Computed values

Crystal	Symmetry	Case	Functional	Remark	Result	expt.
Bi12 La1 Rh4	#204	-	r2SCAN+rVV10	-	average net Bader charge per La atom 1.45 e; average net Bader charge per Rh atom -0.60 e; average net Bader charge per Bi atom 0.08 e	-
hexagonal delafossite ScCuO2	-	-	hybrid DFT (HSE06)	-	computed lowest direct band-gap energy E_dir 3.796 eV	ScCuO2 (3-layer polytype, R-3m): optical gap = 3.88 eV (powder, UV-vis absorption spectra)
BaSrAg	I4mm	-	DFT (r2SCAN)	-	ρλ product along the least favorable axis 29.7 ×10⁻¹⁶ Ω m²; current spin polarization -1 %	-
Ga5 O12 Tl3	#8	-	an estimate of the branch point (r2SCAN+rVV10)	-	charge neutrality level (CNL) measured from the top of the valence band 2.55 eV	-
Fe2 Mn1 Ni7 Pd2	#25	-3% biaxial strain in the (001) plane	MACE-MPA-0 (machine-learned potential)	-	cell volume per atom 11.8 A^3/atom	-
orthorhombic BiSbSe3	#62	-	r2SCAN+rVV10	-	density of states effective mass of holes 3.0 m_e; valence-band effective DOS at 300 K 1.3e+20 per cm³; E(VB) − E(VB−1) 0.00 eV	-
Au4Cu5Zn	C2/m	-	DFT-PBEsol	-	density of states within about 0.2 eV of the Fermi energy 0.287 states/eV per atom; polycrystalline shear modulus in the Voigt-Reuss-Hill approximation 40.04 GPa; VRH Young's modulus 111.1 GPa; polycrystalline Poisson's ratio ν (Hill average) 0.388; longitudinal acoustic velocity (polycrystalline average) 3.949 km/s; v_t (polycrystal) 1.692 km/s	-
Al1 N2 Sc1	#160	-	DFT-PBEsol	doubtful	m_e* 1.70 m_e	-
tetragonal double perovskite Sr2GaSbO6	-	tungsten on the antimony site (WSb)	hybrid DFT (HSE06)	-	(0/1+) level relative to the valence band maximum 3.22 eV; (0/1+) level's depth below the conduction band minimum 0.01 eV	-
beta-NaFeO2-type zinc germanium nitride	-	N 1s core electrons	hybrid DFT (HSE06)	-	core-level binding energy referenced to the VBM 394.82 eV	-
Y3Rh4	R-3	-	DFT (r2SCAN)	-	⟨V_Bader⟩(Y) 14.0 Å3; ⟨V_Bader⟩(Rh) 22.5 Å3	-
In3 Ni5 Sn2	#63	-	DFT (r2SCAN)	-	PDOS(E_F) of nickel 3d orbitals per eV per atom of Ni 0.49; PDOS(E_F) of indium 5s orbitals per eV per atom of In 0.041; PDOS(E_F) of indium 5p orbitals per eV per atom of In 0.21; PDOS(E_F) of tin 5s orbitals per eV per atom of Sn 0.039; PDOS(E_F) of tin 5p orbitals per eV per atom of Sn 0.24	-
Pb1 Se2 Sn1	-	2D form	DFT (r2SCAN)	doubtful	IP 5.70 eV	-
C20H20S4Sn	#82	-	hybrid DFT (HSE06)	-	computed VBM–CBM gap 4.65 eV	-
B2 N1 Ti4	#11	-	DFT (r2SCAN)	-	crystal density 4.70 g cm⁻³; energy relative to competing phases 43 meV/atom; E_coh per atom 6.22 eV per atom; Fermi-level density of states 0.53 per eV per atom	-
C30H24Cl2CuN4O2	#2	-	r2SCAN+rVV10	-	zz component of the Cu electric-field-gradient tensor in its principal axis system -9.59 ×10²¹ V/m²; Cu-site field-gradient asymmetry parameter 0.05; Cu quadrupolar coupling magnitude 51.0 MHz; highest-frequency Cu NQR line 25.5 MHz; zz component of the O electric-field-gradient tensor in its principal axis system -13.9 ×10²¹ V/m²; O-site field-gradient asymmetry parameter 0.11	-